DFT results

With r2SCAN, we obtain for the vacancy-N pair (VGa–NO) in beta-gallium(III) oxide [C2/m, #12] (remark: N_O–v_Ga(-4) may not be converged; N_O–v_Ga can rearrange into a lower defect) a (-4/-3) CTL above the VBM of 2.76 eV. With HSE12s, we obtain for YZrTi2P2 (yttrium zirconium titanium phosphide) [I4mm, #107] (in the unit cell of ScZrTi2P2) a calculated band gap of 0.00 eV. With r2SCAN, we obtain for intermetallic ScZrRhZn [F-43m, #216] a real dielectric function ε1(633 nm) of -0.74 and an absorptive part ε2 of the complex permittivity for 633 nm light of 8.7. As measured, Al2O3 (phase not stated) has a surface electron affinity of 1.92 eV. With HSE06, we obtain for the (100) surface of theta-Al2O3 [C2/m] (ending in O over AlO, from the bulk band edges) an E_vac − E_CBM of 1.26 eV. Calculations on Li2HgHF6 [C2/m, #12] with HSE06 yield a calculated direct band gap of 2.31 eV and a calculated fundamental gap including spin–orbit effects of 2.24 eV. With r2SCAN, we obtain for La2Ir2Pt2P3 (lanthanum iridium platinum phosphide) [I-4m2, #119] an interband ε2 at 3 eV of 14 and an interband ε2 at 5 eV of 11. With r²SCAN+rVV10 with HSE06 band edges, we obtain for Se vacancy in Y2MgSe4 [Fd-3m] (remark: further charges may be stable) a zero-phonon transition energy for hole capture by the q = +1 defect of 1.78 eV and an average phonon energy ⟨ħω⟩ for hole trapping at a defect of charge +1 of 20 meV. Calculations on stannite SnZnAg2Te4 with r²SCAN+rVV10 yield a root-mean-square displacement of Ag along one axis at 0 K of 0.054 Å, a root-mean-square displacement of Zn along one axis at 0 K of 0.053 Å, a root-mean-square displacement of Sn along one axis at 0 K of 0.041 Å and a root-mean-square displacement of Te along one axis at 0 K of 0.043 Å. With PET-OMat-S (machine-learned potential), we obtain for PdIr7Si4 (palladium iridium silicide) [I-42m, #121] a polycrystalline shear modulus in the Voigt-Reuss-Hill approximation of 55.27 GPa, a Hill-averaged Young's modulus of 153.9 GPa, a stiffness matrix element C11 of 406.2 GPa, a stiffness matrix element C12 of 153.2 GPa, a stiffness matrix element C13 of 153.6 GPa and a stiffness matrix element C33 of 406.4 GPa. With r²SCAN+rVV10, we obtain for InSbBr6 [C2, #5] a hole eff. mass (11° from [101]) of 1.0 m_0, a hole mass along the b-axis of 3.3 m_0 and a hole eff. mass (12° from [10−1]) of 3.4 m_0. Calculations on intermetallic SrYSn6 [P4/mmm, #123] with r2SCAN yield a CIELAB lightness of 91, a color coordinate a* of 0.00, a CIELAB yellow-blue coordinate b* of 4 and a CIE 1976 a,b chroma of 4. Calculations on intermetallic Hf3IrCu2Al3 [P-62m, #189] with r2SCAN yield a mean atoms-in-molecules (AIM) charge on Hf of 1.55 e, a mean atoms-in-molecules (AIM) charge on Ir of -4.24 e, a mean atoms-in-molecules (AIM) charge on Cu of -2.38 e and a mean atoms-in-molecules (AIM) charge on Al of 1.45 e. With PBEsol, we obtain for a Ta substitutional on Ce (TaCe) in a sheet of CeH2P2O6 (1 of 4 replaced) an a-axis length of 5.634 Å, a distance between the outermost atomic planes of 6.348 Å, a doped-site bond distance d_avg, averaged over the 6 nearest neighbours of 1.965 Å and a relative change in area per atom of -3.132 %. With a calculation of Ce³⁺'s light (PBEsol ΔSCF and a learned potential's force constants), we obtain for Rb2GdScO4 [P2/c] a bandwidth of each component of the Ce³⁺ emission doublet at 300 K of 257 meV. Calculations on a P substitutional on N (PN) (next to 3 Mg and 3 Ta) in Mg4Ta3MnN8 (magnesium tantalum manganese nitride) [R-3m, #166] (1 of 16 replaced) with SevenNet-l3i5 (machine-learned potential) yield a substitution energy of 2.49 eV. Calculations on intermetallic Ti5Al4 [P6_3/mcm, #193] (in the unit cell of Zr5Al4) with HSE06 (remark: doubtful) yield a net spin moment of 0.41 μB/atom. Calculations on CB electrons in α-germanium monotelluride with r²SCAN+SOC (remark: The undoped crystal's own electrons and holes change the coefficient by 10 μV/K or more up to 10¹⁸ per cm³ at 600 K and up to 10¹⁹ at 900 K, and the second set's often at heavier doping and lower temperature too. Those values hang on the gap, and on giving electrons and holes the same relaxation time. r2SCAN usually makes a gap too narrow. HSE06 gives these bands a gap of 0.61 eV) yield an absolute Seebeck coefficient S(T = 600 K) at doping level N = 1e+18 cm⁻³ of -288 uV/K, an absolute Seebeck coefficient S(T = 600 K) at doping level N = 1e+19 cm⁻³ of -357 uV/K, an absolute Seebeck coefficient S(T = 600 K) at doping level N = 1e+20 cm⁻³ of -210 uV/K and an absolute Seebeck coefficient S(T = 600 K) at doping level N = 1e+21 cm⁻³ of -131 uV/K. With r2SCAN, we obtain for YAu4In [Cmmm] an intraband plasma frequency of 4.93 eV, an rms band velocity at the Fermi level of 7.17 ×10⁵ m/s, a ρ0 × λ of 15.6 ×10⁻¹⁶ Ω m², a smallest principal plasma frequency of 4.73 eV, a max. plasma freq. of 5.25 eV and a resistivity–mean free path product along the best axis of 13.0 ×10⁻¹⁶ Ω m². With r²SCAN with HSE06 band edges, we obtain for a Ga antisite on the Mg site (GaMg) in CuMg2GaS4 (copper magnesium gallium sulfide) [I-42m, #121] (under the most favorable growth conditions for the defect) a formation energy in the +1 charge state with the Fermi level at the valence band maximum of -1.37 eV and a formation energy in the -1 charge state with the Fermi level at the valence band maximum of 3.88 eV. Calculations on intermetallic BaMg5 [P6/mmm, #191] with r2SCAN yield an absorption cross section per unit volume of a small sphere in water from 400 to 700 nm of 17 μm²/μm³ and an absorption cross section per unit volume of a small sphere in water from 700 to 1350 nm of 4.1 μm²/μm³. Calculations on the (0001) surface of Sr3Mg2In [P-3m1] (ending in half a plane of Mg over Sr and Mg) with r2SCAN yield a shift of the outer Mg atoms toward the vacuum, relative to the slab midplane of -0.51 Å. With PBEsol, we obtain for intermetallic Zr6PtAl2 [P-62m, #189] a stiffness matrix element C33 of 172.3 GPa, a stiffness matrix element C44 of 52.26 GPa, a νH of 0.305, an aggregate compressional wave velocity VP of 5.051 km s⁻¹, a polycrystalline shear wave velocity of 2.677 km s⁻¹ and a θD from elastic constants of 326.2 K. With r2SCAN, we obtain for RuB (ruthenium monoboride) [P6_3/mmc, #194] an aggregate compressional wave velocity VP of 8.194 km s⁻¹, a polycrystalline shear wave velocity of 4.907 km s⁻¹ and a θD from elastic constants of 746.3 K. With r2SCAN, we obtain for intermetallic OsGa2 [Fddd, #70] (remark: without LO-TO splitting) an ω_max(Γ) of 294 cm^-1.